Computed values

Crystal; Space group; Case; Functional; Remark; Result; lab value
trigonal Zr2CP; P-3m1, trigonal; -; r²SCAN; -; calculated electronic band gap 0.00 eV; -
cubic MnSi; Pm-3m, cubic; nonmagnetic calculation; r²SCAN; -; formation energy per atom -0.11 eV atom⁻¹; MnSi (P213): formation enthalpy = -14.48 kcal/mol (298 K)
orthorhombic TlSbF8; Cmmm, orthorhombic; -; r²SCAN; or more; largest principal effective mass of holes 50 mₑ; -
body-centered tetragonal In; -; -; DFT-LDA; -; "resistivity–mean free path product in the basal plane 6.482 10⁻¹⁶ Ω m²; ρλ along the c-axis 7.350 10⁻¹⁶ Ω m²"; -
LiTh2N3; P-3m1; -; r²SCAN; -; average volume per atom 16.0 Å^3/atom; -
cubic K3Sc2V3O12; Ia-3d, cubic; -; r²SCAN; -; net spin moment 0.00 μ_B/atom; -
trigonal CoRh2Al3; P-3m1, trigonal; -; GGA-PBEsol; -; "mass per unit volume 7.611 g cm⁻³; average nearest-neighbor distance 2.507 Å; lattice parameter a 4.137 Å; c-axis lattice parameter 5.088 Å; mean nearest-neighbour (NN) distance of cobalt for a coordination number of 8 2.527 Å; mean nearest-neighbour (NN) distance of rhodium for a coordination number of 8 2.542 Å"; -
HO–Si–O–Si–OH dimers; -; -; r2SCAN ΔSCF with a full core hole; -; "O 1s XPS peak shift 0.74 eV; Si 2p XPS shift of the left-hand atom 1.76 eV; Si 2p chemical shift for the right-hand atom 1.47 eV"; -
tetragonal InBP2; P-4m2, tetragonal; -; PBE+D4; -; wavenumber of the lowest-lying optical phonon at the Brillouin zone centre (negative if imaginary) 105.7 cm⁻¹; -
orthorhombic MoCrO6; Amm2, orthorhombic; (001) biaxial strain, ε = -1.5%; GGA-PBEsol; -; average volume per atom 13.6 Å^3/atom; -
cubic TlSe; Fm-3m, cubic; -; r²SCAN; -; average volume per atom 27.2 Å^3/atom; TlSe (I4/mcm): volume = 28.02 Å³/atom (diffraction)
orthorhombic Cu2AsS6; Pnnm, orthorhombic; -; r2SCAN+rVV10; -; "mass per unit volume 4.13 g cm⁻³; crystal binding energy relative to isolated atoms 3.40 eV atom⁻¹; DOS(E_F) 0.37 per eV per atom"; -
double perovskite Ba2InTaO6; -; -; r²SCAN; -; "mass per unit volume 7.73 g cm⁻³; energy relative to the most stable decomposition products -71 meV atom⁻¹; crystal binding energy relative to isolated atoms 6.13 eV atom⁻¹"; -
monoclinic LiMoCl4; P2/c, monoclinic; -; r2SCAN+rVV10; -; "maximum local magnetic moment 1.97 Bohr magnetons; magnetization 0.00 T; energetic preference for ferromagnetism over the lowest-lying alternative ordering -21 meV per magnetic atom"; -
TaV2C2; P63/mmc; -; r²SCAN; -; "mass per unit volume 9.13 g cm⁻³; energy relative to the most stable decomposition products 148 meV atom⁻¹; crystal binding energy relative to isolated atoms 7.02 eV atom⁻¹; DOS(E_F) 0.53 per eV per atom"; -
V; Im-3m; +0.5% uniaxial strain along [001]; MEAM (force field); -; "total energy per atom referenced to zero strain 0.163 meV atom⁻¹; uniaxial stress (+ tensile, − compressive) 0.744 GPa"; -
Rb2LiCoF6; Fm-3m; -; r2SCAN+U; -; "mass per unit volume 4.28 g cm⁻³; energy relative to the most stable decomposition products -9 meV atom⁻¹"; -
tetragonal YRhIrSi2; P4/nmm, tetragonal; -; GGA-PBE; -; "mass per unit volume 8.84 g cm⁻³; energy relative to the most stable decomposition products 5 meV atom⁻¹; crystal binding energy relative to isolated atoms 6.38 eV atom⁻¹; DOS(E_F) 0.43 per eV per atom"; -
cubic ordered Al0.25Ga0.75P; P-43m, cubic; -; HSE; doubtful: it includes the strain energy of another functional's geometry; enthalpy of mixing ΔH_mix from the F-43m end members AlP and GaP 1.834 meV atom⁻¹; -
monoclinic Ba2NiCoO5; C2, monoclinic; -; r²SCAN; -; "maximum local magnetic moment 1.52 Bohr magnetons; magnetization 0.00 T; energetic preference for ferromagnetism over the lowest-lying alternative ordering -103 meV per magnetic atom"; -
cubic V3Rh; Pm-3n, cubic; -; DFT-LDA; -; average volume per atom 12.8 Å^3/atom; volume = 13.54 Å³/atom (diffraction)
CaZn2As2; P-3m1; -; PET-OMAD-S (machine-learned potential); without LO-TO splitting; maximum zone-center phonon frequency (no LO-TO splitting) 216 cm⁻¹; -
cubic Ca2RhH6; Fm-3m, cubic; -; r2SCAN, quasi-harmonic to first order; -; "direction-averaged linear expansion coefficient α_L(300 K) computed with the r2SCAN functional 17.7 10⁻⁶/K; thermodynamic Gruneisen parameter γ_th at T = 300 K from the r2SCAN meta-GGA 1.46; (∂P/∂T)_V at 300 K (r2SCAN) 2.84 MPa/K"; -
CaCu3V4O12; Im-3; -; r²SCAN; -; net spin moment 0.05 μ_B/atom; -